DFT results

We ran r2SCAN on cubic O8Sc7 (space group #225) and found that its G is 113 GPa and its tensile modulus is 277 GPa.

We ran r²SCAN+rVV10 on monoclinic SSe (space group #5) and found that its G is 6.4 GPa, its tensile modulus is 16.0 GPa, its Poisson's ratio σ is 0.25, its calculated density is 3.39 g/cm^3, its incompressibility K is 10.9 GPa and its elastic anisotropy index Aᵁ is 4.3. Experiment gives SSe (phase not stated) a density of 3.29 g/cm³.

We ran r2SCAN on RuGe4P4 (space group P1) and found that its high-frequency relative permittivity is 15.2, its lattice contribution to the permittivity ε_latt is 3.28, its real part of the refractive index is 3.89, its birefringence Δn is 0.147, its reflectance in the transparent region below the gap is 0.350 and its αel is 32.2 Å³ per formula unit.

When orthorhombic F3In (space group #62) is calculated with r2SCAN, the ΔEf is -2.8 eV per atom. As measured, F3In (R-3c) has a formation enthalpy of -1189 kJ/mol.

We ran HSE06 on orthorhombic AgAlCd2Se4 (space group #25) (remark: doubtful: it includes the strain energy of another functional's geometry) and found that its ΔE vs. I-42m order is 63.21 meV/atom.

We ran r²SCAN+rVV10 on K3Pb2CeSe6 (space group C2/m) and found that its abs. cross section per particle volume (small sphere in water, 400–700 nm) is 6.5 μm²/μm³ and its abs. cross section per particle volume (small sphere in water, 700–1350 nm) is 4.7 μm²/μm³.

We ran r2SCAN on Ti3O3N2 (space group Cm) (at 600 K) and found that its cubic anharmonic force as a percentage of the harmonic force at classical thermal displacements is 19, its four-phonon share of heat-carrying phonon scattering in per cent is 12 and its percentage contribution of tunneling to thermal conductivity is 23.

We ran r2SCAN on orthorhombic CaLaNi2Si4 (space group #38) (under 4 GPa pressure) and found that its a is 3.968 Å, its unit-cell edge length b is 4.095 Å, its c-axis lattice parameter is 16.53 Å, its calculated density is 5.054 g/cm^3, its mean NN distance is 2.487 Å and its shortest Si–X distance (X in the first shell) is 2.257 Å.

We ran r2SCAN on monoclinic Cr5S8Tl (space group #12) and found that its bulk modulus is 63 GPa.

When monoclinic InS3Si (space group #12) is calculated with r²SCAN+rVV10, the C44 is 16.5 GPa, the C55 is 18.5 GPa, the C66 is 15.1 GPa, the C15 is -14.9 GPa, the C25 is -8.0 GPa and the C35 is 3.1 GPa.

We ran PBEsol on cubic NNi3Sn (space group #221) and found that its softest optical mode frequency at q = 0 (negative if unstable) is -50.91 cm⁻¹.

We ran PBEsol on LiO (space group C2/m) (at 1.5 GPa) (remark: without LO-TO splitting) and found that its highest-frequency Γ mode without LO–TO splitting is 888 cm⁻¹. Experiment gives LiO (P63/mmc) at ambient pressure a highest zone-centre phonon of 790 cm⁻¹ (powder, Raman).

When Cu3Co3Te2O16 (space group P1) is calculated with r²SCAN+U shifted to the HSE06 gap, the calculated offset of the absorption onset above the band gap is 0.08 eV, the direct optical absorption onset E_onset at 10 μm⁻¹ is 1.67 eV, the coefficient of direct absorption for 589 nm light is 32 per μm and the theoretical maximum power conversion efficiency of a 0.5 μm thick solar cell from direct absorption is 29.5 %.

When β-Ga2O3 (space group #12) (-0.8% uniaxial strain parallel to [100]) is calculated with PBEsol, the mean atomic volume is 11 Å³/atom. Measurements on unstrained Ga2O3 (C2/m) find a volume of 10.44 Å³/atom (273 K, diffraction).

We ran r2SCAN on La4CoSn8 (space group Pmm2) and found that its G is 33 GPa and its tensile modulus is 82 GPa.

When the (111) facet of cubic In2S3Sr2 (space group #199) is calculated with r²SCAN+rVV10, the surface formation energy is 0.6 J/m².

When Li2UCl6 (space group P-31c) is calculated with r²SCAN+rVV10, the μ_0M_s is 0.11 T.

We ran r2SCAN on Sc6BS5 (space group C2/m) and found that its electric field gradient Vzz at B is -0.04 ×10²¹ V/m².

When monoclinic Cs2F8Hg3 (space group #12) is calculated with r2SCAN, the b-axis electron effective mass is 0.61 m₀, the electron effective mass in a direction tilted 4 degrees from the c axis is 0.63 m₀ and the me* (4° from a*) is 0.95 m₀.

We ran r2SCAN on rhombohedral C4NiS8Ta8 (space group #166) and found that its Ni local moment is 1.21 Bohr magnetons.

We ran r²SCAN+rVV10 on Ti5Si4(100) [P41212] on a CuNbO3(110) [C2/m] substrate (remark: this method failed a lab check: work of separation) and found that its work of separation per unit area is 2.80 J/m².

When orthorhombic BaO3Zn2 (space group #71) is calculated with r2SCAN, the Zn quadrupolar coupling magnitude is 4.27 MHz and the highest Zn NQR frequency is 1.28 MHz.

When monoclinic MnS2Se2Ti2 (space group #12) is calculated with HSE06, the calculated Eg^dir is 0.63 eV.

When amorphous LaAlGeOx (La:Al:Ge = 40:38:22) is calculated with r²SCAN+rVV10 (remark: a learned potential made the glass), the κ_min (Cahill-Pohl, 300 K) is 0.88 W m-1 K-1, the κ_min (Cahill-Pohl, high-T limit) is 0.98 W m-1 K-1, the longitudinal sound velocity vl is 5.01 km/s and the transverse sound velocity is 2.65 km/s.

We ran r²SCAN+rVV10 on orthorhombic Br5Nd3S2 (space group #62) and found that its b-axis electron effective mass is 1.2 m₀, its conduction-band effective mass along c is 2.6 m₀ and its electron effective mass along [100] is 3.5 m₀.

We ran PBEsol on trigonal Al3In3NP5 (space group #156) (under 1.5 GPa pressure) and found that its softest optical mode frequency at q = 0 (negative if unstable) is 36.23 cm⁻¹.

We ran r²SCAN+U on tetragonal CoGeO4Zn (space group #91) (T = 600 K) and found that its cubic anharmonic force as a percentage of the harmonic force at classical thermal displacements is 20, its four-phonon share of heat-carrying phonon scattering in per cent is 7 and its percentage contribution of tunneling to thermal conductivity is 10.

When BaCu2Ga3 (space group P6/mmm) is calculated with r2SCAN, the nearest-neighbour Cu–Ga distance is 2.63 Å and the nearest-neighbour Ba–Cu distance is 3.24 Å.

When tetragonal AsIn2P (space group #115) is calculated with r²SCAN+rVV10, the bulk modulus is 65 GPa.

When SiCl3 (space group R-3) is calculated with HSE06+D3, the threshold energy for strong absorption (10 per micrometer) is 6.542 eV, the reflectivity at 589 nm is 5.854 %, the RI at 589 nm is 1.638, the optical extinction coefficient at a wavelength of 589 nm is 0.000, the RI at 193 nm is 2.165 and the optical extinction coefficient at a wavelength of 193 nm is 0.018.

When tetragonal MnN5Ti4 (space group #139) is calculated with r2SCAN, the Mn 3d PDOS at EF (states/eV/Mn atom) is 0.43, the Ti 3d PDOS at EF (states/eV/Ti atom) is 0.63 and the N 2p PDOS at EF (states/eV/N atom) is 0.11.

When tetragonal MnSb2Sr (space group #129) is calculated with r²SCAN+rVV10, the average interband contribution to Im(ε) in the 800–2500 nm range is 7.4.